DFT results

Dion–Jacobson layered perovskite RbNaCa2Nb4O13; r²SCAN shifted to the HSE06 gap; refractive index at long wavelengths: 2.05; electronic permittivity: 4.21; refractive index at 589 nm: 2.11; birefringence at long wavelengths: 0.044; birefringence at 589 nm: 0.040; Abbe number: 23
RbUTaO6 (space group Imma, #74); r²SCAN shifted to the HSE06 gap; refractive index at long wavelengths: 1.98; electronic permittivity: 3.91; refractive index at 589 nm: 2.04; birefringence at long wavelengths: 0.025; birefringence at 589 nm: 0.028; Abbe number: 22
C12H16N2O4 (space group P2_1/c, #14); r²SCAN+rVV10 shifted to the HSE06 gap; refractive index at long wavelengths: 1.73; electronic permittivity: 2.99; refractive index at 589 nm: 1.77; birefringence at long wavelengths: 0.306; birefringence at 589 nm: 0.355; Abbe number: 24
C8H5FeNO2S (space group P21/m); r²SCAN+rVV10 shifted to the HSE06 gap; refractive index at long wavelengths: 1.83; electronic permittivity: 3.35; refractive index at 589 nm: 1.87; birefringence at long wavelengths: 0.144; birefringence at 589 nm: 0.170; Abbe number: 28
FeC6N2H4Br2 (space group Pmc2_1, #26); r²SCAN+rVV10 shifted to the HSE06 gap; refractive index at long wavelengths: 1.95; electronic permittivity: 3.79; refractive index at 589 nm: 2.17; birefringence at long wavelengths: 0.422; birefringence at 589 nm: 0.738; onset of direct absorption at 1 per μm: 2.39 eV
BaO (space group P6_3/mmc, #194); r²SCAN+rVV10 shifted to the HSE06 gap; refractive index at long wavelengths: 1.84; electronic permittivity: 3.39; refractive index at 589 nm: 1.88; birefringence at long wavelengths: 0.061; birefringence at 589 nm: 0.069; Abbe number: 27 [experimental value: BaO (rock salt, Fm-3m): refractive index 1.93; BaO (rocksalt, Fm-3m): electronic permittivity 3.83]
Rb2K2CdAs2 (space group R-3m, #166); r²SCAN+rVV10 shifted to the HSE06 gap; refractive index at long wavelengths: 2.32; electronic permittivity: 5.38; refractive index at 589 nm: 2.89; birefringence at long wavelengths: 0.575; birefringence at 589 nm: 1.086; onset of direct absorption at 1 per μm: 1.91 eV
Sr2YNbO6 (space group P2_1/c, #14); r²SCAN shifted to the HSE06 gap; refractive index at long wavelengths: 2.00; electronic permittivity: 4.02; refractive index at 589 nm: 2.05; birefringence at long wavelengths: 0.010; birefringence at 589 nm: 0.011; Abbe number: 32
C16H15N3O2S (space group P-1); r²SCAN+rVV10 shifted to the HSE06 gap; refractive index at long wavelengths: 1.93; electronic permittivity: 3.73; refractive index at 589 nm: 2.10; birefringence at long wavelengths: 0.714; birefringence at 589 nm: 1.032; onset of direct absorption at 1 per μm: 2.87 eV
LiAgPa2S6 (space group R3, #146); r²SCAN shifted to the HSE06 gap; refractive index at long wavelengths: 2.82; electronic permittivity: 7.96; refractive index at 589 nm: 3.69; birefringence at long wavelengths: 0.078; birefringence at 589 nm: 0.155; onset of direct absorption at 1 per μm: 2.17 eV
C16H19NO2 (space group P2_1, #4); r²SCAN+rVV10 shifted to the HSE06 gap; refractive index at long wavelengths: 1.69; electronic permittivity: 2.84; refractive index at 589 nm: 1.71; birefringence at long wavelengths: 0.141; birefringence at 589 nm: 0.156; Abbe number: 36
BaAg2TiSe3S (space group P1, #1); r²SCAN+rVV10 shifted to the HSE06 gap; refractive index at long wavelengths: 2.73; electronic permittivity: 7.46; refractive index at 589 nm: 3.11; birefringence at long wavelengths: 0.097; birefringence at 589 nm: 0.407; onset of direct absorption at 1 per μm: 1.36 eV
ZnBrCl (space group Cmc2_1, #36); r²SCAN+rVV10 shifted to the HSE06 gap; refractive index at long wavelengths: 1.81; electronic permittivity: 3.26; refractive index at 589 nm: 1.84; birefringence at long wavelengths: 0.052; birefringence at 589 nm: 0.059; Abbe number: 35
Na2NpTeO7 (space group Ama2, #40); r²SCAN shifted to the HSE06 gap; refractive index at long wavelengths: 1.89; electronic permittivity: 3.57; refractive index at 589 nm: 1.94; birefringence at long wavelengths: 0.021; birefringence at 589 nm: 0.021; Abbe number: 26
vacancy-ordered double perovskite Cs2SnCl6; r²SCAN+rVV10 shifted to the HSE06 gap; refractive index at long wavelengths: 1.75; electronic permittivity: 3.05; refractive index at 589 nm: 1.77; Abbe number: 37; onset of direct absorption at 1 per μm: 4.31 eV; theoretical onset above band gap: 0.36 eV [experimental value: refractive index 1.672 (powder, at 589 nm, grain immersion in white light)]
CuZnP2O7 (space group P21/c); r²SCAN shifted to the HSE06 gap; refractive index at long wavelengths: 1.71; electronic permittivity: 2.91; refractive index at 589 nm: 1.73; birefringence at long wavelengths: 0.102; birefringence at 589 nm: 0.115; Abbe number: 45
CaBrCl (space group P21/m); r²SCAN+rVV10 shifted to the HSE06 gap; refractive index at long wavelengths: 1.71; electronic permittivity: 2.93; refractive index at 589 nm: 1.74; birefringence at long wavelengths: 0.033; birefringence at 589 nm: 0.034; Abbe number: 41
Cs2RbCrH6 (space group Fm-3m, #225); r²SCAN shifted to the HSE06 gap; refractive index at long wavelengths: 1.74; electronic permittivity: 3.02; refractive index at 589 nm: 1.77; Abbe number: 30; onset of direct absorption at 1 per μm: 5.02 eV; theoretical onset above band gap: 0.25 eV
FrBi4F13 (space group I-4, #82); r²SCAN shifted to the HSE06 gap + spin-orbit coupling; refractive index at long wavelengths: 1.76; electronic permittivity: 3.11; refractive index at 589 nm: 1.79; birefringence at long wavelengths: 0.007; birefringence at 589 nm: 0.006; Abbe number: 37
CsMoF6 (space group Immm); r²SCAN+U shifted to the HSE06 gap; refractive index at long wavelengths: 1.39; electronic permittivity: 1.92; refractive index at 589 nm: 1.40; birefringence at long wavelengths: 0.009; birefringence at 589 nm: 0.009; onset of direct absorption at 1 per μm: 5.78 eV
ZnFeGeO4 (space group P4122); r²SCAN+U shifted to the HSE06 gap; refractive index at long wavelengths: 1.96; electronic permittivity: 3.83; refractive index at 589 nm: 2.00; birefringence at long wavelengths: 0.007; birefringence at 589 nm: 0.006; onset of direct absorption at 1 per μm: 3.52 eV
C26H36Cd2N2Se6 (space group P-1, #2); r²SCAN+rVV10 shifted to the HSE06 gap; refractive index at long wavelengths: 1.89; electronic permittivity: 3.58; refractive index at 589 nm: 1.97; birefringence at long wavelengths: 0.220; birefringence at 589 nm: 0.265; Abbe number: 14
RbBr2F11 (space group I4/mcm, #140); r²SCAN shifted to the HSE06 gap; refractive index at long wavelengths: 1.61; electronic permittivity: 2.58; refractive index at 589 nm: 1.65; birefringence at long wavelengths: 0.033; birefringence at 589 nm: 0.052; Abbe number: 19
KPd2F5 (space group Pnma, #62); r²SCAN shifted to the HSE06 gap; refractive index at long wavelengths: 1.75; electronic permittivity: 3.06; refractive index at 589 nm: 1.81; birefringence at long wavelengths: 0.108; birefringence at 589 nm: 0.127; Abbe number: 12